First-principles data

We ran r²SCAN+U on ZnFeTi(PO4)3 [R3c] and found that its mean atomic volume is 12.0 Å³/atom.

We ran revTPSS on rutile IrO2 (+2% strain applied along the [100] axis) and found that its mean atomic volume is 10.8 Å³/atom. When unstrained IrO2 (P42/mnm) is measured, the volume is 10.68 Å³/atom (diffraction).

We ran r²SCAN on Cu3TeS3Cl [R3m] and found that its maximum squared thickness-shear coupling factor is 1.4 %, its highest transverse thin-film piezoelectric coefficient e31,f is 0.20 C/m2 and its largest piezoelectric energy harvesting (PEH) figure of merit is 0.37 GPa.

When LaRh2Si2 [I4/mmm] is calculated with r²SCAN, the Tc assuming an effective Coulomb repulsion μ* of 0.10 is 1.2 K and the Tc assuming an effective Coulomb repulsion μ* of 0.16 is 0.22 K.

We ran r²SCAN+U on CaMoF5 [P21/c] and found that its net magnetization is 0.43 μB per atom.

We ran r²SCAN on Y2Sc6Zr [P6/mmm] and found that its electric field gradient Vzz at Zr is -7.53 ×10²¹ V/m², its magnitude of CQ(Zr) is 32.0 MHz and its highest pure quadrupole resonance frequency of zirconium is 9.59 MHz.

When SrLa3Ag4 [P4/mmm] is calculated with r²SCAN, the distance between the nearest lanthanum and silver atoms is 3.27 Å and the distance between the nearest strontium and silver atoms is 3.36 Å.

We ran r²SCAN on Sb-121 Moessbauer spectrometry of α-NaSbS2 and found that its isomer shift at Sb nuclei (InSb standard) is -4.98 mm/s, its nuclear quadrupole coupling constant of antimony is 10.72 mm/s, its electric field gradient Vzz at Sb is -24.5 ×10²¹ V/m² and its EFG asymmetry parameter η at the Sb site is 0.80.

When Ru-99 Moessbauer spectrometry of Ca2RuF8 [C2/m] is calculated with r²SCAN, the isomer shift (IS) at the Ru site relative to Ru metal is -0.33 mm/s, the nuclear quadrupole coupling constant of ruthenium is 1.21 mm/s, the electric field gradient Vzz at Ru is 15.6 ×10²¹ V/m² and the EFG asymmetry parameter η at the Ru site is 0.06.

When the Ga2Ge2Te (215) surface [I4_1/amd] is calculated with r²SCAN, the work function Φ is 4.71 eV.

We ran r²SCAN on GdHoCu2O2S2 [P4mm] and found that its total magnetization excluding the 4f moments of holmium is 0.00 μB per formula unit.

We ran r²SCAN on TiCoRhIr [Pmmm] and found that its colour parameter L* is 83, its a* (CIELAB colour) is -1, its CIELAB b* is -4 and its colour coordinate C* (CIELAB) is 4.

When Ag5AuF4 [Cm] is calculated with r²SCAN shifted to the HSE06 gap, the refractive index at 589 nm in a direction 40° from the a axis is 2.59, the index of refraction along b at a wavelength of 589 nm is 2.61 and the principal index of refraction at λ = 589 nm with vibration direction 17° from c is 2.91.

When Cs4PtAs2 [R-3m] is calculated with r²SCAN+rVV10 shifted to the HSE06 gap, the refractive index extrapolated to infinite wavelength is 2.61, the ε∞ is 6.83, the birefringence in the long-wavelength limit is 1.077, the double refraction for 589 nm light is 1.661, the energy at which direct absorption first reaches 1 per micrometre is 1.09 eV and the calculated energy difference ΔE (absorption onset minus band gap) is 0.15 eV.

When Sc3RuB7 [Cmcm] is calculated with r²SCAN, the elastic shear modulus is 186 GPa, the modulus of elasticity is 428 GPa, the Poisson's ratio is 0.15, the crystallographic density Dx is 4.63 g/cm^3, the K is 203 GPa and the universal elastic anisotropy index is 0.06.

When CoIr4Fe3 [I4/mmm] is calculated with PBEsol+SOC, the net magnetization is 0.78 μB per atom.

We ran optB88-vdW on Nb [Fddd] (ε_biax = +1.5% in the (010) plane) and found that its mean atomic volume is 18.6 Å³/atom. In experiments on unstrained Nb (Im-3m), the volume is 18.07 Å³/atom (diffraction).

When Ti6SnPb [F4_132] ((2,2) superlattice) is calculated with rMS-RPBEl (remark: doubtful: it includes the strain energy of another functional's geometry), the formation enthalpy is -0.24 eV per atom.

We ran r²SCAN on Ca3AlN [Pm-3m] and found that its electrical resistivity at 300 K is 27.6 uOhm cm.

When Cs2NaRhF6 [Fm-3m] (ε_biax = +4.5% in the (001) plane) is calculated with CHGNet 0.3.0 (machine-learned potential), the mean atomic volume is 18.4 Å³/atom.

We ran r²SCAN+rVV10 on Ba3CuAu [C2/m] and found that its net magnetization is 0.04 μB per atom.

When a Cu2HgSiTe4(001)/Ba2PbO4(001) heterostructure is calculated with r²SCAN+rVV10 with HSE06 band edges, the barrier height for holes going from Cu2HgSiTe4 to Ba2PbO4 is 1.79 eV and the barrier height for electrons going from Ba2PbO4 to Cu2HgSiTe4 is 0.08 eV.

When a bilayer of Mn3Te4 is calculated with r²SCAN+rVV10 (remark: this method failed a lab check: work of separation), the reversible work of separation per unit interface area is 0.531 J/m^2.

When CoBr2 [P-3m1] is calculated with LAK, the isotropic shear modulus is 9.99 GPa, the Young's modulus (isotropic average) is 26.3 GPa, the Poisson coefficient ν in the isotropic approximation is 0.314, the c11 is 61.6 GPa, the c12 is 26.4 GPa and the c13 is 8.9 GPa.